Formula, Space group, Method, Minimum optical phonon frequency ω_min at the Γ point (imaginary modes negative) [cm-1], Direction-averaged CLTE at 300 K [10⁻⁶/K], Thermodynamic Grüneisen parameter γth at 300 K, Cp at 300 K [J/(mol K)], Entropy at 298.15 K [J/(mol K)], experimental value
AgAu, No. 51, GGA-PBEsol, 54.28, 15.34, 2.748, 51.00, 88.30, "Au0.5Ag0.5 (alloy, Fm-3m): linear thermal expansion coefficient 16.4 10⁻⁶/K (273 to 373 K, weighing in water at several temperatures)"
Y2C3N6, No. 12, r²SCAN, 111.2, 7.944, 1.093, 180.1, 181.5, -